{"compound": "6H-SiC", "space_group": "P63mc", "system": "+3% uniaxial strain along [0001]", "method": "DFT-PBEsol", "unit cell dimension a [Å]": 3.071, "c [Å]": 15.56, "density [g/cm^3]": 3.144, "average nearest-neighbour interatomic distance [Å]": 1.892, "distance from carbon to the closest atom in its first coordination shell [Å]": 1.891, "first-shell C bond distance (max.) [Å]": 1.937, "expt.": "unstrained SiC (6H, P63mc): density 3.22 g/cm³ (ceramic, 298 K, hot-pressed SiC-N grade, minor sintering additives, about 0.6 wt% O); unstrained SiC (hexagonal, P63mc): a = 3.073, c = 15.118 Å"}
{"compound": "tetragonal Te2MoO9", "space_group": "P4/mmm, #123", "method": "DFT-PBE", "unit cell dimension a [Å]": 3.829, "c [Å]": 11.48, "density [g/cm^3]": 4.885, "average nearest-neighbour interatomic distance [Å]": 1.909, "distance from tellurium to the closest atom in its first coordination shell [Å]": 1.915, "first-shell Te bond distance (max.) [Å]": 1.932}
{"compound": "TaWSe3Te", "space_group": "P3m1", "method": "rev-vdW-DF2", "unit cell dimension a [Å]": 3.427, "c [Å]": 13.29, "density [g/cm^3]": 8.960, "average nearest-neighbour interatomic distance [Å]": 2.610, "distance from selenium to the closest atom in its first coordination shell [Å]": 2.571, "first-shell Se bond distance (max.) [Å]": 2.580}
{"compound": "shandite Ni3Sn2S2", "system": "+2.4% [0001] uniaxial strain", "method": "DFT-PBEsol", "unit cell dimension a [Å]": 5.382, "c [Å]": 13.34, "density [g/cm^3]": 7.109, "average nearest-neighbour interatomic distance [Å]": 2.324, "distance from tin to the closest atom in its first coordination shell [Å]": 2.691, "first-shell Sn bond distance (max.) [Å]": 2.928, "expt.": "unstrained Ni3Sn2S2 (R-3m): a = 5.461, c = 13.188 Å; unstrained Ni3Sn2S2 (rhombohedral, R-3m): density 6.97 g/cm³ (calculated from X-ray cell)"}
{"compound": "NiAs-type SnCu", "system": "-1% [0001] uniaxial strain", "method": "DFT-PBEsol", "unit cell dimension a [Å]": 4.128, "c [Å]": 4.931, "density [g/cm^3]": 8.317, "average nearest-neighbour interatomic distance [Å]": 2.574, "distance from tin to the closest atom in its first coordination shell [Å]": 2.683, "first-shell Sn bond distance (max.) [Å]": 2.683, "expt.": "unstrained SnCu (NiAs type, P63/mmc): a = 4.198, c = 5.096 Å"}
{"compound": "hexagonal NbN", "space_group": "P6_3mc, #186", "method": "DFT-r2SCAN", "unit cell dimension a [Å]": 3.175, "c [Å]": 6.011, "density [g/cm^3]": 6.766, "average nearest-neighbour interatomic distance [Å]": 1.973, "expt.": "NbN (cubic, Fm-3m): density 8.47 g/cm³ (298 K)"}
{"compound": "orthorhombic WMoN2", "space_group": "Cmce, #64", "method": "DFT-PBE", "unit cell dimension a [Å]": 5.751, "lattice constant b [Å]": 9.971, "c [Å]": 5.714}
{"compound": "hexagonal NaNbS2", "space_group": "P6_3/mmc, #194", "method": "DFT-PBEsol", "unit cell dimension a [Å]": 3.375, "c [Å]": 14.18, "density [g/cm^3]": 4.275, "average nearest-neighbour interatomic distance [Å]": 2.562, "distance from sulfur to the closest atom in its first coordination shell [Å]": 2.485, "first-shell S bond distance (max.) [Å]": 2.485, "expt.": "a = 3.366, c = 14.52 Å (diffraction)"}